{"formula": "Sc₂PdAl₃", "sg": "P6₃/mmc, No. 194", "xc": "r2SCAN", "net magnetic moment [μB/atom]": 0.2}
{"formula": "MgNi₂P₂", "sg": "I4/mmm, No. 139", "xc": "r2SCAN", "volume [Å³/atom]": 13}
{"formula": "GdPSe₂S₂", "sg": "P1̄, No. 2", "xc": "r²SCAN+rVV10", "electron mass within layers [m_e]": 0.94, "electron density of states mass [m_e]": 2.0, "effective density of conduction states at 300 K [per cm³]": 6.8e+19, "distance to the next conduction band of its spin [eV]": 0.22, "hole mass [m_e]": 1.5, "hole mass within layers [m_e]": 1.4}
{"formula": "AuCuZn₂", "sg": "Pmmn, No. 59", "xc": "r²SCAN+SOC", "density of states within about 0.2 eV of the Fermi level [states/eV per atom]": 0.264}
{"formula": "CsCl-type RbI", "sg": "Pm-3m", "xc": "r2SCAN", "density [g/cm³]": 4.048, "mean distance to the nearest neighbour [Å]": 3.839, "lattice constant a [Å]": 4.433, "shortest distance from Rb to another atom [Å]": 3.839, "measured": "RbI (cubic, Fm-3m): density 3.55 g/cm³ (298 K)"}
{"formula": "C₃H₁₀CaCl₂N₂O₄", "sg": "P1̄, No. 2", "case": "electrons in the conduction band", "xc": "HSE06 with spin–orbit coupling", "remark": "The electrons are so heavy that they may hop rather than move in bands, which the calculation assumes", "Seebeck coefficient at 600 K (doping 1e+18 per cm³) [μV/K]": -766, "Seebeck coefficient at 600 K (doping 1e+19 per cm³) [μV/K]": -568, "Seebeck coefficient at 600 K (doping 1e+20 per cm³) [μV/K]": -370, "Seebeck coefficient at 600 K (doping 1e+21 per cm³) [μV/K]": -173}
{"formula": "Sr₂MnTaO₆", "sg": "P2₁/c, No. 14", "xc": "r²SCAN+U", "mean phonon frequency (Sr) [cm-1]": 128, "mean phonon frequency (Mn) [cm-1]": 288, "mean phonon frequency (Ta) [cm-1]": 184, "mean phonon frequency (O) [cm-1]": 404}
{"formula": "a-Si₀.₈₁Ba₀.₁₉OxNy (N/(N+O) = 0.77)", "xc": "r²SCAN+rVV10", "remark": "a learned potential made the glass", "electronic dielectric constant": 3.73, "static dielectric constant": 10.2}
{"formula": "ScCo₃B", "sg": "Pm3̄m, No. 221", "xc": "PBEsol", "density of states within about 0.2 eV of the Fermi level [states/eV per atom]": 0.468, "spin polarisation near the Fermi level [%]": -60.07, "shear modulus (Hill average) [GPa]": 110.9, "Young's modulus (Hill average) [GPa]": 281.6, "elastic constant C11 [GPa]": 433.4, "elastic constant C12 [GPa]": 89.31}
{"formula": "TiRhPt", "sg": "P6₃/mmc, No. 194", "xc": "PET-MAD-S 1.6 (machine-learned potential)", "lowest optical phonon at the zone centre (negative if imaginary) [cm⁻¹]": 72.65}
{"formula": "Na₃Mg₂TaO₆", "sg": "C2/m, No. 12", "xc": "r2SCAN", "energy above hull [meV/atom]": 7, "cohesive energy [eV/atom]": 5.30, "density [g/cm³]": 5.00, "formation energy with spin-orbit coupling [eV/atom]": -2.664}
{"formula": "TaOsP", "sg": "P-62m", "xc": "HSE06", "remark": "doubtful: it includes the strain energy of another functional's geometry", "formation energy [eV/atom]": -0.7}
{"formula": "Ta₂O₅", "sg": "Cmmm, No. 65", "xc": "r2SCAN", "lowest optical phonon at the zone centre (negative if imaginary) [cm⁻¹]": -33.57}
{"formula": "BaCo₂GeP", "sg": "I4mm, No. 107", "xc": "r2SCAN", "absorption of a small sphere in water (400 to 700 nm) [μm²/μm³]": 19, "absorption of a small sphere in water (700 to 1350 nm) [μm²/μm³]": 7.3}
{"formula": "PuCl4", "sg": "P2/c", "xc": "r²SCAN+rVV10", "electron density of states mass [m_e]": 8.2, "effective density of conduction states at 300 K [per cm³]": 5.9e+20, "distance to the next conduction band of its spin [eV]": 0.00, "distance to the conduction bottom of the other spin [eV]": 1.13, "hole mass [m_e]": 5.1, "hole density of states mass [m_e]": 3.7}
{"formula": "RbNpPo₂", "sg": "R3̄m, No. 166", "xc": "r²SCAN+rVV10", "distance to the next valence band of its spin [eV]": 0.03}
{"formula": "rock-salt CsF", "case": "hole carriers", "xc": "HSE06 with spin–orbit coupling", "highest power factor over relaxation time (300 K) [×10¹⁰ W/(m K² s)]": 38, "highest power factor over relaxation time (600 K) [×10¹⁰ W/(m K² s)]": 74, "highest power factor over relaxation time (900 K) [×10¹⁰ W/(m K² s)]": 99}
{"formula": "V₄O₅(PO₄)₂", "sg": "P1, No. 1", "xc": "r²SCAN+U", "mean Bader charge (V) [e]": 2.22, "mean Bader charge (P) [e]": 3.89, "mean Bader charge (O) [e]": -1.28}
{"formula": "Y₁₂Ni₅Zn", "sg": "Immm, No. 71", "xc": "r2SCAN", "formation energy [eV/atom]": -0.2}
{"formula": "ZrB (0001)", "sg": "R3̄m, No. 166", "xc": "r²SCAN+rVV10", "work function [eV]": 4.8, "measured": "ZrB (Fm-3m): work function 4.48 eV"}
{"formula": "Co₅Ni₃", "sg": "I4̄m2, No. 119", "xc": "r2SCAN", "formation energy [eV/atom]": 0.0}
{"formula": "LaAgAuIn", "sg": "F4̄3m, No. 216", "xc": "r2SCAN", "unscreened plasma energy of free electrons [eV]": 4.48, "lowest plasmon [eV]": 11.82, "plasmonic quality −ε1/ε2 at 633 nm": 0.99, "sunlight absorbed by an opaque piece [%]": 35, "daylight through a 10 nm film [%]": 45, "mean interband ε2 from 800 to 2500 nm": 52}
{"formula": "Zn₅SeS₄", "sg": "I4̄m2, No. 119", "xc": "HSE06", "net magnetic moment [μB/atom]": 0.0}
{"formula": "SrZn₄Ge₃", "sg": "P4/mmm, No. 123", "xc": "HSE06", "density of states within about 0.4 eV of the Fermi level [states/eV per atom]": 0.173}
{"formula": "Cs₇Cu₆F₁₉", "sg": "P2₁/c, No. 14", "xc": "r2SCAN", "formation energy [eV/atom]": -2.4}
{"formula": "V₄Al₂₃ (101̄1)", "sg": "P6₃/mmc, No. 194", "case": "2 Al (out of 5 Al) termination above VAl₂ and, on the other side, 3 Al (out of 5 Al) termination above 3 Al, 2 Al, 2 V, VAl₆, 2 V, 2 Al, 3 Al, 5 Al and VAl₂", "xc": "r2SCAN", "mean surface energy [J/m²]": 1.51, "mean tensile surface stress averaged over directions [N/m]": 1.6}
{"formula": "CsLiYBr₅", "sg": "C2/c, No. 15", "xc": "r²SCAN+rVV10 shifted to the HSE06 gap", "refractive index at long wavelengths": 1.74, "electronic permittivity": 3.03, "refractive index at 589 nm": 1.77, "birefringence at long wavelengths": 0.022, "birefringence at 589 nm": 0.024, "Abbe number": 31}
{"formula": "Ca₃MnO₄", "sg": "C2/m, No. 12", "xc": "r²SCAN+U and HSE06", "highest polar longitudinal frequency [cm-1]": 580}
{"formula": "Cs₃AlAs₂", "sg": "P2₁/c, No. 14", "xc": "r²SCAN+rVV10", "volume [Å³/atom]": 40, "measured": "volume 40.42 Å³/atom (diffraction)"}
{"formula": "ScAl(BO3)2", "sg": "R-3", "xc": "r2SCAN", "density [g/cm³]": 3.53, "energy above competing phases [meV/atom]": 2, "cohesive energy [eV/atom]": 6.82}
{"formula": "CaCuF₄", "sg": "Cmc2₁, No. 36", "xc": "r2SCAN", "electron density of states mass [m_e]": 17, "effective density of conduction states at 300 K [per cm³]": 1.8e+21, "distance to the next conduction band of its spin [eV]": 0.00, "hole mass [m_e]": 38, "hole density of states mass [m_e]": 18, "effective density of valence states at 300 K [per cm³]": 1.8e+21}
{"formula": "Sc₄HfTiIr₆", "sg": "C2/m, No. 12", "case": "-1% biaxial strain in the (100) plane", "xc": "HSEsol", "volume [Å³/atom]": 16}